Formula & Space group & System & Functional & Remark & V/N [Å^3/atom] & measured \\
\hline
C₁₈H₁₆N₂O & P1̄, triclinic & - & r2SCAN+rVV10 & - & 9 & - \\
BaAu3Sn & P4/nmm & - & r2SCAN & - & 26 & - \\
NbRu₂CoAl₂ & Pmma, orthorhombic & - & HSE06 & - & 14 & - \\
RhBO₃ & R3̄c, rhombohedral & - & r2SCAN+rVV10 & - & 9 & - \\
CsKS & P4₂/mmc, tetragonal & - & AM05 & - & 40 & - \\
BaNi2Zn9 & I41/amd & - & r2SCAN & - & 16 & - \\
Hg0.114Mg0.886Te & F-43m & random alloy & r2SCAN+rVV10 & - & 34 & - \\
Tl2Al2P2SbAs & Pmm2 & 1 + 1 superlattice & PET-OMat-S+D3(BJ) (machine-learned potential) & - & 27 & - \\
Ba₄SnP & C2/c, monoclinic & - & r2SCAN & - & 47 & - \\
C₁₇H₁₂ClNO₅ & P1̄, triclinic & - & r2SCAN+rVV10 & - & 10 & - \\
RbAg₂AsS₄ & I4̄2m, tetragonal & - & r2SCAN & - & 24 & - \\
BaGdCuSeS₂ & Cmcm, orthorhombic & - & r2SCAN+rVV10 & - & 24 & - \\
SiTeI & C2/m & - & rVV10 & doubtful: it relaxed to a cell whose proportions differ from the given one's by over 8% & 36 & - \\
Cs₂KOI & P4/mmm, tetragonal & - & SevenNet-l3i5 (machine-learned potential) & - & 39 & - \\
LiPd₂Sn & Fm3̄m, cubic & - & r2SCAN & - & 16 & volume = 15.36 Å³/atom (diffraction) \\
NaZn₂GaO₄ & I4̄2m, tetragonal & - & LDA & - & 12 & - \\